[r²SCAN] Ba2Cu5Zn5 (Pmmm): interband ε2 (0.5 eV) = 72, interband ε2 (0.75 eV) = 46, interband ε2 (1 eV) = 38, interband ε2 (1.25 eV) = 26, interband ε2 (1.5 eV) = 16, interband ε2 (2 eV) = 11
[r²SCAN+rVV10 shifted to the HSE06 gap] Li4Sm3TbTe8 (R-3m): refractive index at long wavelengths = 2.80, electronic permittivity = 7.87, refractive index at 589 nm = 3.27, birefringence at long wavelengths = 0.130, birefringence at 589 nm = 0.266, onset of direct absorption at 1 per μm = 2.64 eV
[GGA-PBEsol] CaMg2CdO4 (Cmmm), -3% biaxial strain in the (001) plane: volume = 11.1 Å³ per atom
[r²SCAN] tetragonal Ti2Ge (I4/mcm), (101) surface, 7.8 Å film: work function = 3.67 eV
[HSE] Mn2GeI6, neutral Mn vacancy in a sheet, 36-atom cell (remark: not the ground state): electron affinity = 6.12 eV
[r²SCAN+U] NiPtF6 (R-3): volume = 12.0 Å³ per atom [experiment: volume 12.00 Å³/atom (diffraction)]
[r²SCAN+rVV10] monoclinic RbHg2S2Br (P2_1/m): energy above hull = 84 meV/atom, cohesive energy = 2.40 eV/atom, density = 5.23 g/cm³, formation energy with spin-orbit coupling = -0.744 eV/atom
[revPBE+D3] gadolinium orthoaluminate perovskite: isotropic shear modulus = 116 GPa, isotropic Young's modulus = 288 GPa, isotropic Poisson's ratio = 0.247, elastic constant C11 = 288 GPa, elastic constant C12 = 115 GPa, elastic constant C13 = 116 GPa [experiment: shear modulus 120 GPa (perovskite, isotropic aggregate)]
[r²SCAN] orthorhombic CuAu5Al4 (Immm): reflectance (450 nm) = 63 %, reflectance (550 nm) = 67 %, reflectance (633 nm) = 66 %, reflectance (650 nm) = 66 %
[r²SCAN] rhombohedral Sc4Rh2PtAu (R-3m): mean interband ε2 from 800 to 2500 nm = 17
[r²SCAN+rVV10] HfO2 (010) (Pbca) on top of orthorhombic LiC (011): work of separation = 1.56 J/m², shortest distance across = 1.78 Å, interface dipole = 1.90 eV
[r²SCAN] WNi3Rh2 (Cmmm): net moment = 0.06 μB per atom